monoclinic TiGe₂O₆ (C2); r2SCAN meta-GGA (remark: without LO-TO splitting); highest optical phonon frequency at Γ: 966 1/cm
B1 CaSe, at 6 gigapascals; DFT (PBE) (remark: without LO-TO splitting); highest optical phonon frequency at Γ: 212 1/cm; vs experimental value: CaSe (Fm-3m) at ambient pressure: highest zone-centre phonon = 168 cm⁻¹ (single crystal, infrared reflection)
trigonal InAlNSb (P3m1); DFT (PBEsol) (remark: without LO-TO splitting); highest optical phonon frequency at Γ: 657 1/cm
rhombohedral Mg₄As₂Se (R-3m); r²SCAN+rVV10 (remark: without LO-TO splitting); highest optical phonon frequency at Γ: 317 1/cm